| Crystal | Space group | Functional | Result | expt. |
|---|---|---|---|---|
| LiCrN2 | Pna21 | r2SCAN | site-resolved magnetic moment (Cr) 1.01 μ_B | - |
| Ce$_{4}$N$_{2}$Se$_{3}$ | C2/c | r2SCAN | site-resolved magnetic moment (N) -0.05 μ_B | - |
| ScFeP | P-62m | r2SCAN | site-resolved magnetic moment (Sc) -0.09 μ_B | - |
| barium silver manganese selenide (BaAgMnSe$_{3}$) | P2$_{1}$/m | r2SCAN | site-resolved magnetic moment (Mn) 3.99 μ_B | - |
| barium nickel fluoride (Ba$_{2}$NiF$_{6}$) | Cmce | r²SCAN+U | site-resolved magnetic moment (Ni) 1.71 μ_B | Ba2NiF6 (tetragonal, I4/mmm): ordered moment = 1.9 μB (for Ni, 4.2 K) |
| KCeP4O12 | P21 | r²SCAN+U | site-resolved magnetic moment (Ce) 0.95 μ_B | - |
| niobium indium antimonide (Nb$_{6}$InSb) | Pm$\bar{3}$ | r2SCAN | site-resolved magnetic moment (Nb) 0.05 μ_B | - |
| MnRhSn | P63/mmc | r2SCAN | site-resolved magnetic moment (Mn) 4.03 μ_B; site-resolved magnetic moment (Rh) 0.17 μ_B; site-resolved magnetic moment (Sn) -0.06 μ_B | - |
| VCo$_{2}$Ni$_{2}$ intermetallic | C2/m | r2SCAN | site-resolved magnetic moment (V) -0.63 μ_B; site-resolved magnetic moment (Co) 1.74 μ_B; site-resolved magnetic moment (Ni) 0.53 μ_B | - |
| manganese iron germanide (MnFe$_{5}$Ge$_{3}$) | P$\bar{3}$1m | r2SCAN | site-resolved magnetic moment (Ge) -0.06 μ_B | - |
| PbFCl-type CeOBr | - | r²SCAN+rVV10 | site-resolved magnetic moment (Ce) 0.94 μ_B | - |
| Mg$_{4}$Ni$_{3}$Pd intermetallic | R$\bar{3}$m | r2SCAN | site-resolved magnetic moment (Pd) 0.06 μ_B | - |
| MnCu$_{4}$In intermetallic | F$\bar{4}$3m | r2SCAN | site-resolved magnetic moment (Mn) 4.21 μ_B; site-resolved magnetic moment (In) -0.06 μ_B | MnCu4In (P63mc): ordered moment = 4.5 μB (for Mn, at 22 K, by neutron diffraction) |
| Rb$_{2}$CoBr$_{2}$F$_{2}$ | C2/m | r²SCAN+U+rVV10 | site-resolved magnetic moment (Co) 2.51 μ_B; site-resolved magnetic moment (Br) 0.05 μ_B; site-resolved magnetic moment (F) 0.04 μ_B | - |
| manganese iron carbide (Mn$_{2}$FeC) | P2$_{1}$/c | r2SCAN | site-resolved magnetic moment (Fe) 1.99 μ_B | - |
| Ba4AuTe3 | Pmmm | r²SCAN+rVV10 | site-resolved magnetic moment (Au) 0.09 μ_B | - |
| CoNiAl$_{2}$ intermetallic | P4/mmm | r2SCAN | site-resolved magnetic moment (Co) 0.77 μ_B; site-resolved magnetic moment (Ni) 0.11 μ_B | - |
| cadmium rhodium oxide (Cd$_{6}$RhO$_{8}$) | Fm$\bar{3}$m | r2SCAN | site-resolved magnetic moment (Rh) 0.53 μ_B | - |
| Rb2CuVCl6 | P-3m1 | r²SCAN+U+rVV10 | site-resolved magnetic moment (Cu) -0.11 μ_B; site-resolved magnetic moment (V) 1.82 μ_B | - |
| Rb$_{2}$MnPo$_{2}$S$_{6}$ | P6$_{3}$/mcm | r²SCAN+rVV10 | site-resolved magnetic moment (Mn) 4.40 μ_B | - |
| magnesium indium plutonium chloride (MgInPuCl$_{6}$) | P$\bar{3}$1c | r²SCAN+U | site-resolved magnetic moment (Pu) 4.72 μ_B | - |
| HfCoNiPt intermetallic | Pmmm | r2SCAN | site-resolved magnetic moment (Hf) -0.15 μ_B; site-resolved magnetic moment (Co) 1.07 μ_B; site-resolved magnetic moment (Ni) 0.22 μ_B; site-resolved magnetic moment (Pt) 0.05 μ_B | - |
| iron nickel boride (FeNiB) | Pnma | r2SCAN | site-resolved magnetic moment (Fe) 2.64 μ_B; site-resolved magnetic moment (Ni) 0.34 μ_B; site-resolved magnetic moment (B) -0.10 μ_B | - |
| lanthanum rhodium indium germanide (La$_{4}$RhInGe$_{4}$) | C2/m | r2SCAN | site-resolved magnetic moment (Rh) -0.04 μ_B | - |
| Fe8Si | I4/mmm | r2SCAN | site-resolved magnetic moment (Si) -0.13 μ_B | - |
| rhenium hexachloride (ReCl$_{6}$) | R$\bar{3}$ | r²SCAN+rVV10 | site-resolved magnetic moment (Re) 0.67 μ_B | - |
| Sc2FeCo3 | P63/mmc | r2SCAN | site-resolved magnetic moment (Sc) -0.44 μ_B; site-resolved magnetic moment (Fe) 2.74 μ_B; site-resolved magnetic moment (Co) 1.68 μ_B | - |
| FeRuRhSn intermetallic | F$\bar{4}$3m | r2SCAN | site-resolved magnetic moment (Fe) 3.40 μ_B; site-resolved magnetic moment (Ru) 0.85 μ_B; site-resolved magnetic moment (Rh) 0.52 μ_B | - |
| Cs$_{2}$CoTeO$_{6}$ | C2/m | r²SCAN+U | site-resolved magnetic moment (Co) 1.08 μ_B | - |
| CuZn2Ta2O8 | C2/c | r2SCAN | site-resolved magnetic moment (Cu) 0.71 μ_B | - |
| Tl$_{3}$WI$_{2}$Cl$_{6}$ | P$\bar{1}$ | r²SCAN+U+rVV10 | site-resolved magnetic moment (W) 0.74 μ_B; site-resolved magnetic moment (I) -0.06 μ_B | - |
| KNpTiO5 | C2/c | r2SCAN | site-resolved magnetic moment (Np) 1.78 μ_B | - |